Simulation summary

Within DFT-r2SCAN, orthorhombic HfMoGa (Imma) is found to have an energy of formation of -0.36 eV per atom. Within DFT-r2SCAN, orthorhombic BaEr2S4 (Pnma) is found to have an electrons per atom (filled shells, Ba 5p) of 6.0, a band centre from the valence band top (filled shells, Ba 5p) of -12.00 eV, an electrons per atom (filled shells, Er 5d) of 1.8, an electrons per atom (filled shells, S 3p) of 4.9 and a band centre from the valence band top (filled shells, S 3p) of -1.72 eV. Ba2ZnSbP (P21/m) was studied in r²SCAN+rVV10, where its highest phonon frequency equals 370 cm-1, its highest longitudinal phonon frequency at gamma equals 370 cm-1, its mean phonon frequency equals 123 cm-1, its Debye temperature of the mean phonon frequency equals 237 K, its widest phonon gap equals 105 cm-1 and its zero point energy equals 22.9 meV/atom. Within DFT-r2SCAN, monoclinic Ti3Zn2Ga4 (C2/m) is found to have a states at the Fermi level per eV per atom of its element (Ti 3d) of 0.78, a states at the Fermi level per eV per atom of its element (Zn 3d) of 0.014, a states at the Fermi level per eV per atom of its element (Ga 4s) of 0.010 and a states at the Fermi level per eV per atom of its element (Ga 4p) of 0.094. orthorhombic Mn5GeO12 (Cmmm) was studied in DFT-HSE06, where its net moment equals 0.17 μB per atom. Pca21 ZrO2(110) on Pna21 BeSiN2(010) was studied in r²SCAN+rVV10 with HSE06 band edges, where its valence offset (film less substrate) equals -1.56 eV and its conduction offset (film less substrate) equals -2.57 eV. Within r²SCAN+rVV10, rhombohedral PbSn2Br6 (R-3m) is found to have a calculated least direct gap of 2.39 eV and a calculated band gap with spin-orbit coupling of 1.99 eV. Within DFT-r2SCAN, hexagonal Hf6PdBi2 (P-62m) is found to have a states at Fermi level with spin-orbit coupling of 0.53 per eV per atom. cubic Mg2Pd21P6 (Fm-3m) was studied in DFT-r2SCAN, where its plasma frequency equals 2.58 eV, its rms Fermi velocity equals 3.64 ×10⁵ m/s and its resistivity times mean free path equals 31.1 ×10⁻¹⁶ Ω m². Within r²SCAN+rVV10, monoclinic La4BiTe2Se (P2/m) is found to have a states at Fermi level with spin-orbit coupling of 0.52 per eV per atom. Electrons in monoclinic La2HfO5 (C2/c) was studied in HSE06 + SOC, where its Seebeck coefficient at 600 K (doping 1e+18 per cm³) equals -552 μV/K, its Seebeck coefficient at 600 K (doping 1e+19 per cm³) equals -355 μV/K, its Seebeck coefficient at 600 K (doping 1e+20 per cm³) equals -170 μV/K and its Seebeck coefficient at 600 K (doping 1e+21 per cm³) equals -50 μV/K. tetragonal SrLaON (P4/mmm) was studied in DFT-r2SCAN, where its bulk over shear modulus equals 1.69, its longitudinal sound speed equals 5.82 km/s, its transverse sound speed equals 3.35 km/s, its mean sound speed equals 3.72 km/s, its Debye temperature equals 422 K and its minimum lattice thermal conductivity equals 1.0 W/(m K). Within DFT-HSE06, cubic Ta3Rh3Sb4 (I-43d) is found to have a calculated band gap of 0.93 eV. Within r²SCAN + SOC, triclinic C17H12N2O (P-1) is found to have a valence spin splitting of 0.00 meV, a valence spin splitting coefficient α of 0.00 eV Å, a conduction spin splitting of 0.00 meV and a conduction spin splitting coefficient α of 0.00 eV Å. CuBe2AlTe4 (I-42m) was studied in r²SCAN+rVV10, where its lattice thermal conductivity along a at 300 K by the Boltzmann equation in r2SCAN equals 19.58 W/(m K), its lattice thermal conductivity along b at 300 K by the Boltzmann equation in r2SCAN equals 19.58 W/(m K), its lattice thermal conductivity along c at 300 K by the Boltzmann equation in r2SCAN equals 17.51 W/(m K), its free path beyond which half of the heat is carried at 300 K by the Boltzmann equation in r2SCAN equals 178.0 nm, its mean lattice thermal conductivity with one isotope of each element at 300 K by the Boltzmann equation in r2SCAN equals 20.12 W/(m K) and its share of the heat-carrying phonons' scattering that is by four-phonon collisions at 300 K by the Boltzmann equation in r2SCAN equals 11.9 %. Within DFT-r2SCAN, orthorhombic AuGeSe (Pca2_1) (remark: metallic, and in good metals electrons carry most of the heat) is found to have a bulk over shear modulus of 3.45, a longitudinal sound speed of 3.57 km/s, a transverse sound speed of 1.63 km/s, a mean sound speed of 1.84 km/s, a Debye temperature of 198 K and a minimum lattice thermal conductivity of 0.50 W/(m K). monoclinic CaSn3Ta2O12 (C2/c) was studied in r²SCAN+rVV10, where its net moment equals 0.00 μB per atom. high-temperature clinoenstatite (MgSiO3) (C2/c) (at 600 K) was studied in DFT-r2SCAN, where its median free path (heat carriers) equals 11 nm, its median speed (heat carriers) equals 4.2 km/s and its median lifetime (heat carriers) equals 2.3 ps. Within r²SCAN+U, monoclinic KCu2H3Se2O10 (C2/m) is found to have a volume of 11.4 Å³ per atom. Within DFT-r2SCAN, the 151Eu Mössbauer spectrum of monoclinic K3Ce2EuO6 (C2/m) is found to have an isomer shift against EuF3 (Eu) of -6.4 mm/s. Within r²SCAN+rVV10, orthorhombic NiGeS3 (Amm2) is found to have a nearest neighbours (Ni–S) of 2.19 Å and a nearest neighbours (Ge–S) of 2.21 Å. Within DFT-HSE06, AlB2-type ScB2 (P6/mmm) is found to have a volume of 10.0 Å³ per atom. Experimentally, it has a volume of 10.08 Å³/atom (diffraction). orthorhombic K2NiVS4 (Fddd) was studied in r²SCAN+rVV10, where its quadrupole coupling size (Ni) equals 51.9 MHz, its highest NQR line (Ni) equals 26.2 MHz, its field gradient Vzz (V) equals -3.46 ×10²¹ V/m², its field gradient's asymmetry (V) equals 0.51, its quadrupole coupling size (V) equals 4.35 MHz and its highest NQR line (V) equals 0.907 MHz. rhombohedral CaMnSi2O6 (R-3) (-2% uniaxial strain along [11-20]) was studied in DFT-HSE06, where its calculated band gap equals 3.35 eV.